Calculated properties

Ba2ZnSn7 (P-4m2) | r²SCAN | volume: 31.3 Å³ per atom
Mg5Si3 (No. 130) | r²SCAN | volume: 19.3 Å³ per atom
Pt2PdFe3 (No. 156) | r²SCAN | volume: 13.9 Å³ per atom
Ca2AlRhO6 (No. 12) | r²SCAN | volume: 10.7 Å³ per atom
Y3ZnIn3 (No. 12) | r²SCAN | volume: 25.8 Å³ per atom
ordered AlAs0.4Sb0.6 (No. 119), (001) biaxial strain, ε = -1% | MS0 | volume: 26.7 Å³ per atom
Sr3CaCuCo3O12 (No. 6) | r2SCAN+U | volume: 11.1 Å³ per atom
Y6MgCu2 (No. 71) | r²SCAN | volume: 27.0 Å³ per atom
zinc dibromide (ZnBr2) (No. 142) | GGA-PBEsol | volume: 31.1 Å³ per atom; vs experiment: volume 29.42 Å³/atom (diffraction)
CaHgAl2Br8 (No. 148) | r2SCAN+rVV10 | volume: 31.6 Å³ per atom
Ba3GeS5 (No. 62) | LAK | volume: 28.9 Å³ per atom; vs experiment: volume 27.49 Å³/atom (296 K, diffraction)
MoCo (No. 123) | GGA-PBEsol | volume: 12.5 Å³ per atom
PbCl3 (Pmmn) | r2SCAN+rVV10 | volume: 26.9 Å³ per atom
Sc2Zn (No. 63) | GGA-PBEsol | volume: 19.7 Å³ per atom
Ni3Al4 (No. 166) | GGA-PBEsol | volume: 14.3 Å³ per atom
TaMo7 (No. 65) | r²SCAN | volume: 15.9 Å³ per atom